formula & space group & case & functional & remark & result & lab value \\
\hline
F$_{8}$Pu$_{2}$Zn & C2/m, no. 12 & - & r²SCAN & - & distance to the convex hull 89 meV atom⁻¹; cohesive energy of the solid 5.03 eV per atom; crystal density 7.28 g cm⁻³; SOC-corrected formation energy -3.644 eV per atom & - \\
FeCr2O4 & Cmcm & - & r2SCAN+U & - & magnetic moment per atom 0.00 Bohr magnetons per atom & FeCr2O4 (spinel, Fd-3m): saturation moment per atom 0.12 μB \\
FeRu5 & Amm2 & - & r²SCAN & - & maximum sphere-projected spin moment 2.80 μB & - \\
double perovskite MnO$_{6}$Sr$_{2}$U & - & - & r2SCAN+U & - & distance to the convex hull 14 meV atom⁻¹; crystal density 6.57 g cm⁻³ & density 6.6 g/cm³ (distorted perovskite, from lattice constant, X-ray) \\
cubic tin(IV) oxide & Pa$\bar{3}$, no. 205 & uniaxially strained by -0.5% along [111] & PET-MAD-S 1.6 (machine-learned potential) & without LO-TO splitting & top zone-centre optical mode 665 cm^-1 & unstrained SnO2 (P42/mnm): highest zone-centre phonon 781 cm⁻¹ (Raman) \\
Ba$_{5}$Mn$_{4}$O$_{21}$Y$_{8}$ & I4/m, no. 87 & Y 3d5/2 & HSE06 & - & binding energy E$_{B}$ (E$_{VBM}$ = 0) 154.86 eV & - \\
Mg$_{14}$SbSn & P$\bar{6}$m2, no. 187 & - & r²SCAN & - & optical absorption per unit volume of a small spherical particle in water between 400 and 700 nm 6.7 μm²/μm³; optical absorption per unit volume of a small spherical particle in water between 700 and 1350 nm 1.8 μm²/μm³ & - \\
Ag2InGaS4 & I-4 & - & derived from AMSET without the carriers' screening of phonons (r2SCAN's bands fitted to HSE06's, with spin-orbit coupling), and from the phonons' Boltzmann equation (r2SCAN) & - & peak n-type ZT at 600 K with the lattice thermal conductivity scaled from 300 K 0.489 & - \\
double perovskite La$_{2}$LiO$_{6}$Ta & - & p-type conduction & HSE06 + SOC & - & Seebeck coefficient (1e+18 cm⁻³ doping, 900 K) 871 uV/K; Seebeck coefficient (1e+19 cm⁻³ doping, 900 K) 672 uV/K; Seebeck coefficient (1e+20 cm⁻³ doping, 900 K) 474 uV/K; Seebeck coefficient (1e+21 cm⁻³ doping, 900 K) 276 uV/K & - \\
Ba$_{3}$Sb$_{4}$Zn$_{2}$ & C2/m, no. 12 & - & r2SCAN+rVV10 & - & density of states at the Fermi level 0.10 per eV per atom & - \\
As4Se3 & R-3m & at 6 GPa & MACE-MPA-0+D3(BJ) (machine-learned potential) & without LO-TO splitting & top zone-centre optical mode 247 cm^-1 & - \\
chalcopyrite ZnSiAs2 & I-42d & As vacancy & HSE06 & - & (0/+1) charge transition level above the VBM 0.56 eV; donor ionization energy (0/+1) 1.20 eV; acceptor ionization energy (-1/0) 0.60 eV; (-1/0) charge transition level below the CBM 1.17 eV; (-2/-1) charge transition level above the VBM 1.56 eV; (-2/-1) charge transition level below the CBM 0.20 eV & - \\
BPt$_{5}$Y$_{2}$ & Cm, no. 8 & - & r²SCAN & - & mean Y Bader volume 14.2 Å^3; mean Pt Bader volume 22.0 Å^3; mean B Bader volume 6.4 Å^3 & - \\
CrSe$_{4}$Sn & C2/m, no. 12 & - & r2SCAN+rVV10 & - & average Bader charge of Cr 1.24 e; average Bader charge of Sn 1.32 e; average Bader charge of Se -0.64 e & - \\
La$_{5}$Sb$_{3}$ & P6$_{3}$/mcm, no. 193 & - & r2SCAN+rVV10 & - & shortest La–Sb bond length 3.22 Å; distance between nearest lanthanum atoms 3.32 Å & - \\
ordered Mg$_{0.75}$Cd$_{0.25}$Po & P$\bar{4}$3m, no. 215 & - & r2SCAN+rVV10 & - & mean Mg Bader volume 8.3 Å^3; mean Cd Bader volume 26.4 Å^3; mean Po Bader volume 60.5 Å^3 & - \\
Au$_{4}$Ga$_{3}$Sr$_{2}$Y & P$\bar{4}$m2, no. 115 & - & r²SCAN & - & shear modulus G 21.7 GPa; tensile modulus 59.1 GPa; Poisson's coefficient ν 0.36; crystal density 9.08 g cm⁻³; K 70.6 GPa; universal anisotropy factor A$_{U}$ 0.36 & - \\
Au2Cu & P4/nmm & - & r²SCAN & - & lowest optical-branch frequency at the BZ center (negative for an imaginary mode) 45.03 cm^-1 & - \\
Sr5V3O12F & P63/m & (0001) surface & r²SCAN & may be polar & surface energy γ 1.30 J/m² & - \\
stannite-type CZSiS & - & self-trapped hole (STH) & r²SCAN & no self-trapped carrier was found & energy gain of the trapped state over the delocalized state 0.00 eV & - \\
PbNiF6 & Fm-3m & - & r²SCAN & - & magnetic moment per atom 0.00 Bohr magnetons per atom & - \\
CaFSbTe$_{2}$ & P4/nmm, no. 129 & - & r2SCAN+rVV10 & - & L* (CIELAB colour) 77; a* -3; b* coordinate in CIELAB colour space 5; CIELAB chroma C* 6 & - \\
B3 beryllium selenide (2 1 1) & - & terminated by a half layer of BeSe over BeSe, from the bulk band edges & r²SCAN & - & surface electron affinity 2.76 eV & - \\
CuHPO4 & R-3 & - & r²SCAN & - & ω$_{max}$ 3378 cm^-1; highest LO phonon frequency at Γ 3378 cm^-1; first moment of the normalized phonon density of states 648 cm^-1; Debye temperature from the mean phonon frequency 1244 K; largest gap in the vibrational density of states (VDOS) 2098 cm^-1; zero-point vibrational energy (ZPVE) 120.6 meV atom⁻¹ & - \\